Computed values

orthorhombic RuWP in Pnma by r²SCAN -> nearest neighbours (Ru–P) 2.27 Å, nearest neighbours (W–P) 2.41 Å
tetragonal Sn₈IrCa₂ in P4/mmm by r²SCAN -> plasma frequency 3.33 eV, rms Fermi velocity 6.40 ×10⁵ m/s, resistivity times mean free path 30.6 ×10⁻¹⁶ Ω m², lowest plasma frequency 2.70 eV, highest plasma frequency 3.61 eV, resistivity times mean free path along best axis 26.5 ×10⁻¹⁶ Ω m²
CaF2-type platinum dialuminide, under +2.25% shear between [001] and [110] by PET-MAD-S 1.6 (machine-learned potential) -> lowest optical phonon at the zone centre (negative if imaginary) 228.7 cm⁻¹
rhombohedral Mn₃Ag₄CsCl₁₂ in R32 by r2SCAN+U+rVV10 -> site moments (Mn) 4.31 μB
monoclinic Pd₃NiTiHf₂As₄ in Pm by r²SCAN -> states at Fermi level with spin-orbit coupling 0.14 per eV per atom
rhombohedral YLaGeSe in R3m by r2SCAN+rVV10 -> unscreened plasma energy of free electrons 1.65 eV, least unscreened plasma energy over polarisations 1.49 eV, lowest plasmon 14.55 eV, sunlight absorbed by an opaque piece 63 %, daylight through a 10 nm film 46 %, width of hyperbolic range 0.00 eV
NaMg3ZnPAs2 in Pmm2 by r²SCAN -> lowest optical phonon at the zone centre (negative if imaginary) -51.50 cm⁻¹, mean electronic relative permittivity 7.747, long-wavelength refractive index (mean over directions) 2.783
tetragonal FeNb₄P in P4/mcc by r²SCAN -> interband ε2 (3 eV) 19, interband ε2 (5 eV) 12
hexagonal Cs₃Ba₄C₃O₉F₅ in P6₃mc by r²SCAN -> volume 18.2 Å³/atom [lab value: volume = 18.22 Å³/atom (293 K, diffraction)]
monoclinic Mo₃Bi₁₀O₂₄ in C2, O vacancy (V_O), crystallographic site 4c, frac. coords. [0.11, 0.76, 0.42] by r2SCAN with HSE06 band edges (remark: further charges may be stable) -> zero phonon line (hole capture at charge +1) 2.77 eV, relaxation energy (hole capture at charge +1) 0.89 eV, mean phonon energy (hole capture at charge +1) 70 meV, classical barrier to nonradiative capture (hole capture at charge +1) 0.99 eV, emission peak if radiative (hole capture at charge +1) 1.88 eV, emission width at 300 K (hole capture at charge +1) 0.63 eV
rhombohedral ScAsO₃ in R3m, in the unit cell of YAsO₃ by r2SCAN+D3(BJ)-ATM -> theoretical smallest direct gap 4.054 eV
rhombohedral ReCa₃Na₃O₈ in R-3m by r²SCAN -> electron density of states mass 9.6 m_e, effective density of conduction states at 300 K 7.5e+20 per cm³, distance to the next conduction band 0.00 eV, hole mass 2.5 m_e, hole density of states mass 4.7 m_e, effective density of valence states at 300 K 2.6e+20 per cm³
tetragonal PtSr₃O₄ in I4/mmm, in the unit cell of Ba₃PtO₄ by RS-DDH -> theoretical smallest direct gap 4.040 eV
Sr/InGaP₂(110) interface by r2SCAN with HSE06 band edges (remark: this method failed a lab check: a barrier's change between two contacts on one III–V crystal; this method failed a lab check: a barrier's change between two nitrides or other such compounds on Si or Ge) -> hole barrier 0.99 eV
orthorhombic NiLi₂O₂ by r2SCAN+U shifted to the HSE06 gap -> refractive index at 589 nm (along a) 2.08, refractive index at 589 nm (along b) 1.89, refractive index at 589 nm (along c) 1.99
orthorhombic LaScO3 in Pnma, holes by r2SCAN with spin–orbit coupling -> Seebeck coefficient at 600 K (doping 1e+18 per cm³) 802 μV/K, Seebeck coefficient at 600 K (doping 1e+19 per cm³) 604 μV/K, Seebeck coefficient at 600 K (doping 1e+20 per cm³) 407 μV/K, Seebeck coefficient at 600 K (doping 1e+21 per cm³) 217 μV/K
monoclinic VNi₂TeSe₂ in P2₁/m by r2SCAN+rVV10 -> shear modulus 19.6 GPa, Young's modulus 48.7 GPa, Poisson ratio 0.25, density 6.23 g/cm³, hydrostatic bulk modulus 25.7 GPa, universal anisotropy index 5.2
hexagonal HfSc₂CO₂ in P6₃/mmc, (10-12)-oriented surface by DFT-LDA -> surface energy 1.93 J/m2
triclinic C₁₉H₁₇NS in P-1 by r2SCAN+rVV10 -> quadrupole coupling size (S) 42.6 MHz, highest NQR line (S) 22.7 MHz
tetragonal IrRuSrSi₂ in I-4m2 by r²SCAN -> resistivity times mean free path along worst axis 21.1 ×10⁻¹⁶ Ω m²
hexagonal Al₃GaZn₃ in P6₃/m by r²SCAN -> interband ε2 (3 eV) 3.5, interband ε2 (5 eV) 0.86
monoclinic MnSc₂Si₂ in C2/m by r²SCAN -> formation energy -0.75 eV/atom
trigonal Pt₂TlSe₃ in P-3m1 by r²SCAN -> highest mode slope 2.0 cm-1/GPa, highest mode Gruneisen parameter 0.20, least Gruneisen parameter of modes from 50 cm-1 0.0, bulk modulus 22 GPa
hexagonal Co₆FeGe in P-6m2 by r²SCAN -> resistivity times mean free path along worst axis 12.3 ×10⁻¹⁶ Ω m², spin polarisation of current 73 %
amorphous Ge7Se73Te20 by r²SCAN (remark: a learned potential made the glass) -> static dielectric constant 15.723
orthorhombic Ru₃Ti₂Si in Cmmm by r²SCAN -> plasma frequency 2.36 eV, rms Fermi velocity 4.73 ×10⁵ m/s, resistivity times mean free path 43.9 ×10⁻¹⁶ Ω m², lowest plasma frequency 1.97 eV, highest plasma frequency 2.56 eV, resistivity times mean free path along best axis 37.3 ×10⁻¹⁶ Ω m²
cubic Ni₁₆Ti₆Si₇ in Fm-3m by r²SCAN -> density 6.94 g/cm³, energy above competing phases -72 meV/atom, cohesive energy 5.39 eV/atom, states at Fermi level 0.58 per eV per atom
BaV2PdO8 in P-3, -2% biaxial strain in the (11-20) plane by r²SCAN -> lowest optical phonon at the zone centre (negative if imaginary) 84.75 cm⁻¹, mean electronic relative permittivity 5.316, long-wavelength refractive index (mean over directions) 2.306
cubic Cr₄GaNiS₈ in F-43m by r²SCAN -> rms displacement along one axis at 0 K (Ni) 0.045 Å, rms displacement along one axis at 0 K (Ga) 0.040 Å, rms displacement along one axis at 0 K (Cr) 0.041 Å, rms displacement along one axis at 0 K (S) 0.047 Å
tetragonal PdCrHf₂ in P4/mmm by r²SCAN -> theoretical band gap 0.00 eV
rhombohedral AcN (actinium nitride) in R3m by optB86b-vdW -> volume 21.0 Å³/atom
PtSi(100) on a BaPbO₃(110) substrate by r2SCAN+rVV10 -> shortest distance across 1.56 Å, interface dipole -0.26 eV